Simulation summary

DFT-r2SCAN run on KTcO2F (P4/mmm, no. 123) finished: density ρ = 4.85 g/cc, formation energy with respect to competing phases = 162 meV/atom, cohesive energy (E_coh) = 4.74 eV per atom, density of states at the Fermi level = 0.21 per eV per atom
DFT-PBEsol run on α-Zr finished: unit-cell edge length a = 3.182 Å, c lattice constant = 5.125 Å, density ρ = 6.744 g/cc, avg. NN distance r_NN = 3.153 Å, minimum nearest-neighbour distance for Zr = 3.153 Å [measured: a = 3.229, c = 5.141 Å (hcp), density 6.53 g/cm³]
DFT-r2SCAN run on SmAl3(BO3)4 (R32) (remark: 4f levels left out) finished: calculated band gap = 6.04 eV
HSE06@PBE run on Mo3SSe5 (Cm, no. 8), atomically thin sheet, 3 layers thick (remark: doubtful) finished: surface ionization energy = 4.69 eV
DFT-HSE06 run on SrIn2As2 (P6_3/mmc, no. 194) finished: calculated band gap = 0.18 eV
DFT-r2SCAN run on IrPdB (Fdd2, no. 43) finished: bandwidth of hyperbolic dispersion = 0.00 eV, C*_ab = 1, CIE L* = 76, a* (+ red, − green) = 1, color coordinate b* = 1, lowest plasma energy E_p over electric-field directions = 2.72 eV
DFT-r2SCAN run on KNaMg2F6 (R3) finished: static dielectric constant κ = 9.9
DFT-r2SCAN run on KClO3 phase II (R3m, no. 160) finished: density ρ = 2.51 g/cc, formation energy with respect to competing phases = 112 meV/atom, cohesive energy (E_coh) = 2.93 eV per atom [measured: KClO3 (monoclinic, P21/m): density 2.32 g/cm³]
r2SCAN+rVV10 run on NbO2F (Cc, no. 9) finished: calculated band gap = 2.74 eV [measured: NbO2F (alloy, Pm-3m): band gap 3.1 eV (diffuse reflectance)]
DFT-r2SCAN run on rocksalt LaSb (Fm-3m, no. 225) finished: bulk modulus = 55 GPa [measured: bulk modulus 71.5 GPa]
DFT-r2SCAN run on YPtSi (Pnma, no. 62) finished: √⟨v_F²⟩ = 5.36 10⁵ m/s
PET-OMat-S+D3(BJ) (machine-learned potential) run on delafossite CuAlO2 (R-3m, no. 166), at 4 GPa finished: directionally averaged lattice thermal conductivity κ_L at 300 K = 61.71 W/m-K, κ_ph(300 K) perpendicular to the c axis = 57.98 W/m-K, lattice contribution to the c-axis thermal conductivity at 300 K = 69.17 W/m-K, κ_l,avg (300 K, no isotope scattering) = 62.53 W/m-K [measured: CuAlO2 (delafossite, R-3m) at ambient pressure: thermal conductivity 3.5 W/(m K) (298 K), thermal conductivity 3.5 W/(m K) (298 K, bulk material)]
DFT-r2SCAN run on Cs2PdCl2F3 (I4/mmm) finished: E_f = -2.02 eV per atom
DFT-PBEsol run on fergusonite YNbO4 finished: θ_D^el = 505.8 K
r2SCAN+D4 run on AsN3S12Cl4 (Cm, no. 8) finished: E_f = -0.03 eV per atom
DFT-r2SCAN run on tetragonal TlInTe2 (I4/mcm, no. 140), temperature: 300, carriers: electrons, doping: 19 finished: high-frequency dielectric constant used as input to AMSET = 11.2
r2SCAN+rVV10 run on high-temperature monoclinic BiPO4 finished: mean atomic volume = 13.3 Å³/atom [measured: volume 13.44 Å³/atom (diffraction)]
PBEsol, at 300 K with vibrations run on Th2Pd3Ge4 (Cmcm) finished: atomic volume at 300 K with phonon contributions (PBEsol) = 19.33 Å³/atom
DFT-PBE run on Li3Ge (Fm-3m, no. 225) finished: mean atomic volume = 15.1 Å³/atom
DFT-HSE06 run on Pb2InNbO6 (Imm2, no. 44) finished: E_f = -1.80 eV per atom
DFT-r2SCAN run on BaInSn (P3m1, no. 156) finished: density ρ = 5.77 g/cc, formation energy with respect to competing phases = 29 meV/atom, cohesive energy (E_coh) = 3.24 eV per atom, density of states at the Fermi level = 0.42 per eV per atom
DFT-PBEsol run on YSc3InN5 (Cm), neutral Sc vacancy (site 2 of 3), 30-atom cell finished: average nearest-neighbor outward relaxation at the defect site = 0.174 Å, largest displacement of a host atom = 0.236 Å
DFT-r2SCAN run on Na5LaW4O16 (I41/a) finished: density ρ = 5.47 g/cc, formation energy with respect to competing phases = 28 meV/atom, cohesive energy (E_coh) = 5.83 eV per atom
DFT-HSE06 run on NaAuTe2 (P4/mbm) finished: calculated direct gap E_g^dir = 1.05 eV
HSE03 run on CdS, slab cut parallel to the (11-20) plane, thickness ~8 Å, Te replacing the outermost S atoms finished: calculated minimum vertical band gap = 2.483 eV
DFT-HSE06 run on AuAlGeSe4 (I-4) finished: calculated direct gap E_g^dir = 1.86 eV
PBEsol, quasi-harmonic to first order run on PrBr3 (P6_3/m, no. 176) finished: α_L (directional mean, 300 K, PBEsol) = 19.4 ×10⁻⁶ K⁻¹, PBEsol Grüneisen parameter γ at 300 K = 1.34
r2SCAN+rVV10 run on HBO2 (P212121) finished: calculated band gap = 7.74 eV
DFT-r2SCAN run on La3HoO4Te2 (P4mm, no. 99), temperature: 300 finished: lattice thermal conductivity along the most conductive direction at 300 K (BTE, r2SCAN) = 5.75 W/m-K, Tr(κ_L)/3 of the isotopically pure material at 300 K (BTE, r2SCAN functional) = 4.41 W/m-K, four-phonon contribution to the total scattering rate of heat-carrying phonons at 300 K (BTE, r2SCAN) = 11 %, MFP below which phonons contribute 50% of κ_lat at 300 K (r²SCAN, BTE) = 8.4 nm
r2SCAN+rVV10 run on Na4CaBi2 (R3m, no. 160) finished: calculated band gap = 0.67 eV
DFT-r2SCAN run on Na5Li3Nb8O24 (R3, no. 146), spin-unpolarized finished: mean atomic volume = 11.6 Å³/atom
DFT-r2SCAN run on Li3VO4 (I-42m, no. 121) finished: density ρ = 2.69 g/cc, cohesive energy (E_coh) = 5.13 eV per atom